Simulation summary

Sn5SbTe4 (space group I4/m) / r2SCAN+rVV10 / 11 component of the elastic stiffness tensor in Voigt notation: 100 GPa / 12 component of the elastic stiffness tensor in Voigt notation: 22.4 GPa / 13 component of the elastic stiffness tensor in Voigt notation: 16.8 GPa / 33 component of the elastic stiffness tensor in Voigt notation: 122 GPa / 44 component of the elastic stiffness tensor in Voigt notation: 14.2 GPa / 66 component of the elastic stiffness tensor in Voigt notation: 29.5 GPa
BaYPuO6 (space group P-31c) / r2SCAN+U / modulus of the Pu atomic spin moment with SO coupling: 1.13 Bohr magnetons / total spin magnetic moment with spin-orbit coupling: 0.96 μB per formula unit
CsAgH2 (space group I-42d) / r2SCAN / average electron effective mass: 0.26 mₑ
barium hexachloroplatinate (BaPtCl6) (space group C2/c), Ba vacancy (V_Ba), assuming phase equilibrium with the bulk decomposition products / r2SCAN+rVV10 with HSE06 band edges / ΔE_f(q = -1) with the Fermi energy at the VBM: 4.38 eV / ΔE_f(q = -2) with the Fermi energy at the VBM: 6.09 eV
Pd8InSn2 (space group C2/m) / r2SCAN / average Pd Bader charge: -0.30 e / average In Bader charge: 0.78 e / average Sn Bader charge: 0.83 e
Li2Ag8Pb5Mg5S20 (space group C2) / r2SCAN+rVV10 / enthalpy of formation: -0.62 eV/atom
HfMnRuIr (space group F-43m) / r2SCAN / enthalpy of formation: -0.64 eV/atom
CoF2 (space group P42/mnm) / LAK / cell length a: 4.697 Å / unit cell dimension c: 3.222 Å [experimental value: a = 4.695, c = 3.18 Å (diffraction)]